Calculated properties

tetragonal Pd2CuZn [P4/mmm] was studied in DFT (r2SCAN) (remark: metallic, and in good metals electrons carry most of the heat), where its Pugh ratio (K/G) equals 2.75, its longitudinal acoustic velocity equals 4.88 km s⁻¹, its shear wave velocity equals 2.41 km s⁻¹, its average sound velocity equals 2.71 km s⁻¹, its θ_Debye equals 339 K and its minimum lattice thermal conductivity κ_min equals 0.95 W/m-K.
Within DFT (r2SCAN), monoclinic Mg2Ni2Al3 [C2/m] is found to have a bare plasma frequency ω_pl of 5.12 eV, an rms Fermi velocity ⟨v_F²⟩^(1/2) of 7.26 ×10⁵ m/s, a λ × ρ_0 of 15.0 ×10⁻¹⁶ Ω m², a plasma frequency along the direction where it is lowest of 3.68 eV, a maximum plasma frequency of 6.54 eV and a ρ_0λ along the best axis of 9.91 ×10⁻¹⁶ Ω m².
monoclinic SiC (silicon carbide) [C2/m] (-2.4% axial strain in the [100] direction) was studied in OFR2, where its volume per atom equals 10.7 Å³/atom. As measured, unstrained SiC (R3m) has a volume of 10.33 Å³/atom (diffraction).
tetragonal BeHgGe2As4 [I-42m] was studied in PET-MAD-S 1.6 (machine-learned potential), where its lowest zone-center optical phonon frequency (negative if imaginary) equals 56.28 1/cm.
SrSi6N8 (010) (Imm2) with a Cu (100) (Fm-3m) overlayer was studied in r²SCAN+rVV10 (remark: this method failed a lab check: work of separation), where its interfacial work of separation equals 2.03 J/m2.
Co on Mg's site in SrMg3SiN4 [I41/a] (site 16f at 0.02 0.41 0.56) was studied in hybrid DFT (HSE06), where its (+/0) defect level above the top of the valence band equals 0.85 eV, its (+/0) defect level below the bottom of the conduction band equals 2.91 eV, its (0/-) defect level above the top of the valence band equals 2.85 eV, its (0/-) defect level below the bottom of the conduction band equals 0.92 eV, its (-/2-) defect level above the top of the valence band equals 3.63 eV and its (-/2-) defect level below the bottom of the conduction band equals 0.13 eV.
I4/mmm TiAl3(001) on F-43m CdSe(100) was studied in r²SCAN+rVV10 (remark: this method failed a lab check: work of separation), where its interfacial work of separation equals 1.79 J/m2.
Within SG4, orthorhombic GaTaO4 (gallium tantalate) [Cmmm] is found to have a lowest zone-center optical phonon frequency (negative if imaginary) of 97.05 1/cm, an average high-frequency dielectric constant of 5.122 and an isotropically averaged refractive index n(λ → ∞) of 2.263.
Within DFT (r2SCAN), Sc2Ir3Ga [P-3m1] is found to have an avg. Bader charge (Sc) of 1.62 e, an avg. Bader charge (Ir) of -1.29 e and an avg. Bader charge (Ga) of 0.65 e.
Within DFT (r2SCAN), orthorhombic Mg3AgGa4 [Immm] is found to have a resistivity–mean free path product along the worst axis of 19.8 ×10⁻¹⁶ Ω m².
Holes in rhombohedral SrAl2Sb2 [R-3m] was studied in r²SCAN with spin–orbit coupling (remark: The undoped crystal's own electrons and holes change the coefficient by 10 μV/K or more up to 10¹⁸ per cm³ at 300 K, up to 10¹⁹ at 600 K and up to 10¹⁹ at 900 K, and the second set's often at heavier doping and lower temperature too. Those values, of which some even have their sign reversed, hang on the gap, and on giving electrons and holes the same relaxation time. r2SCAN usually makes a gap too narrow. HSE06 gives these bands a gap of 0.29 eV), where its Seebeck coefficient at 300 K and a carrier concentration of 1e+18 cm⁻³ equals 96 μV K⁻¹, its Seebeck coefficient at 300 K and a carrier concentration of 1e+19 cm⁻³ equals 114 μV K⁻¹ and its Seebeck coefficient at 300 K and a carrier concentration of 1e+20 cm⁻³ equals 36 μV K⁻¹.
Within DFT (r2SCAN), monoclinic CsAgP2O6 [P21/c] is found to have a number of electrons in occupied 2p states per O atom of 5.0 and a mean energy of the filled oxygen 2p states measured from the valence band edge of -4.01 eV.
MgAl2GeO6 [R-3] was studied in DD-RSH-CAM, where its calculated min. direct gap equals 8.896 eV and its median optical excitation energy equals 16.74 eV.
Within DFT (r2SCAN), TiNb2Pt [Ama2] is found to have a calculated band-gap energy of 0.00 eV.
tetragonal TiNbCN [I-4m2] was studied in DFT (PBEsol), where its volume per atom equals 10.2 Å³/atom.
Within DFT (r2SCAN), rhombohedral In3Ga3PAs5 [R3] (+1% axial strain in the [0001] direction) is found to have a strain-induced change in total energy of 0.850 meV atom⁻¹ and an applied uniaxial stress (σ > 0 for tension) of 1.208 GPa.
Within PBE0, rhombohedral KBO2 (potassium metaborate) [R-3c] is found to have a formation energy of -2.37 eV/atom. When KBO2 (R-3c) is measured, the formation enthalpy is -994.96 kJ/mol (298 K).
orthorhombic TiV3Ru4 [Pmmm] was studied in r²SCAN with spin–orbit coupling, where its orbital magnetic moment of titanium with spins along the b axis equals -0.004 Bohr magnetons and its μ_orb of Ti (spins ∥ a) equals -0.002 Bohr magnetons.
triclinic Ag9BS6 [P1] was studied in DFT (r2SCAN), where its average QTAIM atomic volume of Ag equals 18.7 Å3, its average QTAIM atomic volume of B equals 3.9 Å3 and its average QTAIM atomic volume of S equals 21.3 Å3.
Ag (111) on top of shcherbinaite-structured V2O5 (001) was studied in r²SCAN+rVV10 (remark: this method failed a lab check: a work of adhesion's change between two substrates), where its interfacial work of separation equals 0.83 J/m2, its W_ad (capped at 2γ_metal) equals 0.83 J/m2 and its contact angle equals 109 °.
Within DFT (r2SCAN), CrThS3 [Pnma] (at 300 K) is found to have a cubic anharmonicity of the forces at classical thermal amplitudes as a percentage of the harmonic term of 17, a four-phonon scattering as a percentage of all scattering of heat-carrying phonons of 20 and a wave-like tunneling share of κ_L in percent of 15.
Within r²SCAN+rVV10, K2SrCeTe4 [P2/m] is found to have a conduction-band effective mass along b of 11 m0.
The (201) face of orthorhombic Li2MgBr4 [Cmmm] (outermost layer Li2MgBr4, subsurface Li2MgBr4, from the bulk band edges) was studied in hybrid DFT (HSE06), where its surface ionization potential equals 7.60 eV.
tetragonal Hf5Mn4Al [P4/mmm] was studied in DFT (r2SCAN), where its bare plasma frequency ω_pl equals 2.63 eV, its rms Fermi velocity ⟨v_F²⟩^(1/2) equals 2.56 ×10⁵ m/s, its λ × ρ_0 equals 19.6 ×10⁻¹⁶ Ω m², its plasma frequency along the direction where it is lowest equals 0.95 eV, its maximum plasma frequency equals 3.15 eV and its ρ_0λ along the best axis equals 13.9 ×10⁻¹⁶ Ω m².